Computed values

r²SCAN gives intermetallic Li5SmPb2 (I41/amd, tetragonal) a formation enthalpy of -0.46 eV/atom.
PBE predicts that cadmium mercury sulfide (Cd2HgS3) (P3m1, trigonal) has a Hill-averaged shear modulus G_H of 16.99 GPa, a VRH Young's modulus of 46.07 GPa, a C11 of 81.72 GPa, a C12 of 41.79 GPa and a C13 of 36.22 GPa.
PBE gives D022 TiAl3 (I4/mmm) an atomic volume of 15.9 Å3/atom.
r²SCAN predicts that neodymium tantalate (P21/c, monoclinic) has a static relative permittivity of 39.9. Measurements on NdTaO4 (M-type fergusonite, I2/a, C2/c) find a static permittivity of 18.7 (ceramic, 300 K, infrared reflectivity fit).
LDA predicts that the (11-20) potassium chromium disulfide surface (R-3m, rhombohedral) (3.6 Å slab) has a maximum local spin moment of 3.190 μB.
PBE gives intermetallic SrPtSn (Pnma, orthorhombic) a D_calc of 8.92 g cm⁻³, an E_compound − E_competing phases of -99 meV per atom, a cohesive energy per atom of 4.29 eV/atom and a DOS at the Fermi level of 0.42 per eV per atom.
r²SCAN gives thallium mercury tin selenide (Tl2HgSnSe4) (I-42m, tetragonal) an electronic dielectric constant of 9.27.
LDA predicts that ordered Cd0.75Hg0.25Te (P-43m, cubic) has a ΔH_mix relative to CdTe (F-43m) and HgTe (F-43m) of 2.760 meV per atom.